Calculated properties

When In2SnGeBr6 (P4mm) is calculated with r2SCAN+rVV10, the ⟨V_Bader⟩(In) is 39.3 Å3, the ⟨V_Bader⟩(Sn) is 21.7 Å3, the ⟨V_Bader⟩(Ge) is 17.4 Å3 and the ⟨V_Bader⟩(Br) is 39.6 Å3. We ran r2SCAN+U on NaCr(SO4)2 (C2/m) and found that its total magnetic moment per atom is 0.00 μB per atom. When SrMg4In (Pmma) is calculated with r2SCAN, the bulk resistivity times mean free path along the axis where the product is largest is 37.0 ×10⁻¹⁶ Ω m². We ran r2SCAN+rVV10 on NaMgF3(001) on Nb2O5(100) and found that its work of separation is 0.768 J/m², its shortest distance across the interface is 2.01 angstrom and its interface dipole (ID) is -0.943 eV. When Y3Mg3Cu2Ga (P-62m) is calculated with r2SCAN, the 4p orbital population per Ga atom (occupied states) is 3.4 and the occupied Ga 4p band centre relative to E_F is -2.14 eV. When LaAsS3 (Pna21) is calculated with r2SCAN, the energy difference ΔE (non-polar reference minus polar structure) is 65.7 meV/atom. When Re2Fe3Si8 (I41/a) is calculated with r2SCAN, the bulk modulus is 217 GPa. We ran r2SCAN on Sc2CrRu3 (P63/mmc) and found that its Sc-site V_zz is 0.11 ×10²¹ V/m², its asymmetry parameter η of the Sc EFG tensor is 0.00, its magnitude of C_Q(Sc) is 0.581 MHz, its max. NQR freq. (Sc) is 0.124 MHz, its Cr-site V_zz is -3.17 ×10²¹ V/m² and its asymmetry parameter η of the Cr EFG tensor is 0.00. When K3Na6As2P (Immm) (-3% (010) biaxial strain) is calculated with r2SCAN, the softest optical mode frequency at q = 0 (negative if unstable) is 70.45 cm⁻¹. We ran r2SCAN on HfMnAs (Pnma) and found that its G is 76 GPa and its Young's modulus is 192 GPa. We ran r2SCAN on Li4CdAl3 (P-4m2) and found that its formation enthalpy is -0.23 eV per atom. We ran HSE06 on CuBS2 (I-42d) and found that its calculated electronic band gap is 2.76 eV. In the lab, CuBS2 (I-42d) shows a band gap of 3.61 eV (powder, UV-Vis diffuse reflectance). We ran r2SCAN on Pd3Ni (I4/mmm) and found that its N(E) within ~0.4 eV of E_F is 1.176 states/eV per atom, its near-E_F spin polarization is -58.63 % and its max. atomic spin moment m_s is 1.092 Bohr magnetons. We ran r2SCAN on NbNi2Al8 (Immm) (+4.5% biaxial strain in the (100) plane, other dimensions held) and found that its elastic strain energy is 46.70 meV/atom and its average in-plane stress (σ_xx + σ_yy)/2 (tensile > 0) is 10.18 GPa. When Sc2S3 (R-3c) is calculated with r2SCAN, the m_e* (DOS) is 4.3 m0, the conduction-band effective DOS at 300 K is 2.2e+20 cm^-3, the energy offset of the second conduction band from the first is 0.00 eV, the hole effective mass is 0.72 m0, the hole density-of-states effective mass is 0.75 m0 and the valence-band effective DOS at 300 K is 1.6e+19 cm^-3. When RhIr5Ga6 (Cmmm) is calculated with r2SCAN, the real relative permittivity (n² − k²) at 633 nm is 3.0 and the ε_2 at 633 nm is 17. When Ga4AlPAs4 (R3m) is calculated with r2SCAN (remark: without LO-TO splitting), the highest Γ-point phonon frequency is 437 cm⁻¹. When Ba2NdNbO6 (Fm-3m) is calculated with r2SCAN (remark: 4f levels left out), the hull distance is 17 meV/atom and the theoretical density is 6.28 g cm⁻³. In the lab, it shows a density of 6.534 g/cm³. We ran PBEsol on Pb7Sn3 (C2/m) (-1% (001) biaxial strain) and found that its softest optical mode frequency at q = 0 (negative if unstable) is 24.54 cm⁻¹. When AgSe (I4/m) (ε = +2.4% along [001], all other strain components zero) is calculated with r2SCAN, the calculated electronic band gap is 0.00 eV. When non-crystalline Sn–Ga–Zn–O (16.2 at.% Sn, 13.5 at.% Ga, 8.9 at.% Zn and 61.5 at.% O) is calculated with r2SCAN with HSE06's shift (remark: a learned potential made the glass), the real part of the refractive index at 633 nm is 2.010. When PdC10N2H10Cl2 (P-1) is calculated with r2SCAN+rVV10, the G is 5.3 GPa, the Young's modulus is 14.0 GPa, the Poisson's ratio (μ) is 0.33, the theoretical density is 2.05 g cm⁻³, the hydrostatic bulk modulus is 12.5 GPa and the elastic anisotropy (universal index) is 2.8. We ran r2SCAN+rVV10 on AlI3Cl4 (Pmn21) and found that its Al-site V_zz is 2.92 ×10²¹ V/m², its asymmetry parameter η of the Al EFG tensor is 0.27, its magnitude of C_Q(Al) is 10.4 MHz and its max. NQR freq. (Al) is 3.06 MHz. When rhombohedral Bi2Se3 (R-3m) is calculated with HSE06+SOC, the S (undoped, 300 K) is -88 uV/K and the S (undoped, 600 K) is -70 uV/K. We ran r2SCAN on V4W4Mo5 (C2/m) and found that its 3d-projected local density of states at the Fermi level per eV per vanadium atom is 0.55, its 5d-projected local density of states at the Fermi level per eV per tungsten atom is 0.30 and its 4d-projected local density of states at the Fermi level per eV per molybdenum atom is 0.32. When Ti2TaRh3 (P4/mmm) is calculated with r2SCAN, the reflectivity at 450 nm is 51 %, the reflectivity at 550 nm is 53 %, the reflectivity at 633 nm is 54 % and the reflectivity at 650 nm is 55 %. When P42/mnm MnO2(100) on F-43m InP(110) is calculated with r2SCAN+rVV10 with HSE06 band edges, the valence band offset E_v(MnO2) − E_v(InP) is -1.19 eV and the conduction band offset E_c(MnO2) − E_c(InP) is -0.794 eV. When Co2Te3O8 (C2/c) (at 600 K) is calculated with r2SCAN+U, the lattice thermal conductivity κ_L is 1.6 W/(m K), the lattice thermal conductivity κ_l in the absence of isotopic disorder is 1.6 W/(m K), the lattice thermal conductivity including grain-boundary scattering (100 nm grains) is 1.4 W/(m K), the lattice thermal diffusivity (D_lat) is 0.59 mm²/s, the heat capacity at constant volume (C_v) is 2.62 MJ/(m³ K) and the anharmonic phonon linewidth as a percentage of phonon frequency (weighted by heat capacity) is 6.2. We ran r2SCAN on PtCo3Ni (R3m) (remark: doubtful: it includes the strain energy of another functional's geometry) and found that its formation enthalpy is 0.03 eV per atom. We ran r2SCAN shifted to the HSE06 gap+SOC on PbN2Cl2 (C2/m) and found that its n(589 nm) at 21° from c is 1.81, its refractive index along the b axis at 589 nm is 1.91 and its RI at 589 nm (vibration direction 12° from a) is 1.94. When CaZn3S2Se2 (Amm2) is calculated with PBEsol, the hole effective mass m_h* harmonically averaged over directions is 0.424 m0. When hole transport in InSn2Br5 (I4/mcm) is calculated with HSE06+SOC, the thermoelectric power at 300 K and a carrier density of 1e+18 cm⁻³ is 657 uV/K, the thermoelectric power at 300 K and a carrier density of 1e+19 cm⁻³ is 458 uV/K, the thermoelectric power at 300 K and a carrier density of 1e+20 cm⁻³ is 260 uV/K and the thermoelectric power at 300 K and a carrier density of 1e+21 cm⁻³ is 72 uV/K.